First-principles data

Ba2AsCl (space group R-3m) by PET-OMAD-S (machine-learned potential) (remark: doubtful) -> lattice thermal conductivity (κxx + κyy + κzz)/3 at room temperature 1.337 W/(m·K), 300 K lattice thermal conductivity (LTC) transverse to the c axis 1.634 W/(m·K), phonon thermal conductivity along the c-axis at room temperature 0.744 W/(m·K), directionally averaged lattice thermal conductivity at room temperature without isotope scattering 1.340 W/(m·K)
Pd2BeZn (space group P4/mmm) by r2SCAN meta-GGA -> mass per unit volume 9.49 g/cm3, cohesive energy of the solid 3.94 eV/atom, Fermi-level density of states 0.198 per eV per atom
Cs2MoTc2As3 (space group Amm2) by r2SCAN+rVV10 -> mass per unit volume 6.02 g/cm3, cohesive energy of the solid 4.28 eV/atom, Fermi-level density of states 0.209 per eV per atom
TiCuAl4 (space group I4/mmm) by r2SCAN meta-GGA -> ρλ along the c-axis 7.083 10⁻¹⁶ Ω m²
Li2Ba2O3 (space group I2_13) by HSE06 hybrid DFT -> formation energy -2.2 eV/atom
WMoCuAl5 (space group P4/mmm) by DFT (PBE) -> cell parameter a 3.774 Å, lattice constant c 8.286 Å
ScPtIn (space group P-62m) by the RPA on formation and cohesion (on PBEsol's orbitals) (remark: from fcc In) -> compound formation energy from RPA total energies -0.97 eV/atom
Mo5Se7Te3 (space group Cm) by PBE+D3(BJ) -> atomic volume 21 Å³ per atom
Sn2O3 (space group C2/m) by DFT (PBE) -> mass per unit volume 4.73 g/cm3, energy above the convex hull of competing phases 18 meV atom⁻¹, cohesive energy of the solid 4.60 eV/atom
CrB (space group Cmcm) by r2SCAN meta-GGA -> maximum atomic magnetic moment μ_max 0.59 μB, magnetic polarization J 0.00 T, Fermi-level spin polarization magnitude 0.0 %, FM stabilisation energy against the most favourable competing order -8 meV per magnetic atom
Hf6Ga2CN (space group Fm-3m) by r2SCAN meta-GGA -> net spin moment 0.0 μ_B/atom
ThGa2 (space group P6/mmm) by r2SCAN meta-GGA -> shear modulus 67 GPa, elastic modulus 165 GPa
Y(OH)S·H2O (space group Pmm2) by HSE06 hybrid DFT -> theoretical minimum direct band gap 4.33 eV
type-A CoSi2 on silicon doped at 3 × 10²⁰ cm⁻³ with platinum first at the interface and aluminum occupying 1/3 of the sites in plane 0 by PBE -> work of separation 2.44 J/m², EF depth into the slab bands 0.00 eV, log10 of the p-type contact resistance-area product -9.11 Ω cm²
KInBr2 (space group Pnma), gap: G0W0, wavelength: 589, thickness: 500 by an independent-particle absorption spectrum (r2SCAN+rVV10, shifted to G0W0's gap) -> theoretical optical absorption edge minus bandgap 0.06 eV, index of refraction at 589 nm 2.05, Δn(589 nm) 0.145
Ag3Au3In2 (space group Pmm2) by DFT (PBEsol) -> mass per unit volume 13.10 g/cm3, mean distance to the closest neighbouring atom 2.864 Å, cell parameter a 3.022 Å, mean Au–neighbor distance (10 nearest neighbors) 2.930 Å
Be(HCO3)(OH) (space group Cc) by HSE06 hybrid DFT -> net spin moment 0.0 μ_B/atom
Mn4Se3S (space group P-6m2) by r2SCAN+rVV10 -> m*_DOS,e 2.30 m_0, effective electron mass mn* in the direction of lowest mass 0.61 m_0, effective electron mass mn* in the direction of largest mass 3.28 m_0, CB to CB+1 separation ΔE at the CBM k-point 0.22 eV, hole density-of-states effective mass 0.76 m_0, lowest hole effective mass in any crystal direction 0.32 m_0
LuThNH3 (space group P3m1) by linear response in r2SCAN -> electron-phonon coupling strength 1.85
perovskite NaNiF3 by r2SCAN meta-GGA -> largest local spin magnetic moment μ_spin 1.740 μB [measured: ordered moment = 2.2 μB (perovskite, for Ni, neutron diffraction)]
MAX-phase Ti2CGe, at 3 GPa by r2SCAN meta-GGA -> atomic volume 13 Å³ per atom
MgSiN2 (space group R-3m), Zn substituting for Mg, 1 in 7 by PBE0 -> theoretical widest band gap in the vicinity of the Fermi level 6.198 eV, theoretical energy separation between the highest filled and lowest empty states 6.198 eV [measured: undoped MgSiN2 (Pna21): band gap = 5.6 eV (X-ray emission and absorption)]
MgRhSi (space group Pnma), wavelength: 633, thickness: 10 by DFT (PBEsol) -> ⟨σ_abs⟩/V over the 400–700 nm band for a small sphere in H₂O 18.4 μm² per μm³, ⟨σ_abs⟩/V over the 700–1350 nm band for a small sphere in H₂O 5.6 μm² per μm³, mean interband contribution to Im ε between 800 and 2500 nm 29.0
Hf2N2S (space group P-3m1) by r2SCAN meta-GGA -> largest principal effective mass of holes 0.59 m_0, hole density-of-states effective mass 0.47 m_0, splitting between the top two valence bands at the VBM 1.00 eV, minimum energy spacing between the highest and second-highest valence bands near the band edge 0.89 eV
Hg3Te2I2 (space group I213) by r2SCAN+rVV10 -> theoretical electronic band gap 1.9 eV [measured: Hg3Te2I2 (C2/c): band gap = 1.93 eV (direct)]
ScGaS3, 2D slab, two layers, parallel, S over Ga by DFT-LDA -> bilayer binding energy 0.234 J/m²
NaBaCoH6 (space group F-43m) by HSE06 hybrid DFT -> theoretical electronic band gap 4.4 eV
FeOF (space group Cm), transition: Curie by r2SCAN linear response, mean field -> mean-field Curie temperature from linear-response theory 1042 K
ThOsSi (space group P4/nmm) by r2SCAN meta-GGA -> formation energy -0.7 eV/atom
Gd2C (space group R-3m) by r2SCAN meta-GGA -> net spin moment 5.2 μ_B/atom [measured: saturation moment per atom = 5.2 μB (anti-CdCl2-type layered rhombohedral, single crystal, 2 K, vibrating sample magnetometry)]
Li4Mn5O9 (space group C2/m) by r2SCAN+U -> atomic volume 9 Å³ per atom
MgAl6Te2 (space group P-4m2) by DFT (PBEsol) -> atomic volume 22 Å³ per atom